Simulation summary

When β-sodium ferrite is calculated with PBE0 (remark: in its own antiferromagnetic order), the magnetic moment per atom is 0.00 μB/atom. As measured, NaFeO2 (R-3m) has a saturation moment per atom of 1.25 μB (in a saturating field, pulsed-field magnetization to 25 T). We ran r2SCAN+rVV10 on C11H18EuI2N4O3 (P-1) and found that its magnetic moment per atom is 0.18 μB/atom. When CsTlMn2Cl6 (C2/c, No. 15) is calculated with r2SCAN+U+rVV10, the magnetic moment per atom is 0.00 μB/atom. We ran DFT-HSE06 on MnHg3Se4 (P-43m, No. 215) (in the ferromagnetic phase) and found that its magnetic moment per atom is 0.62 μB/atom.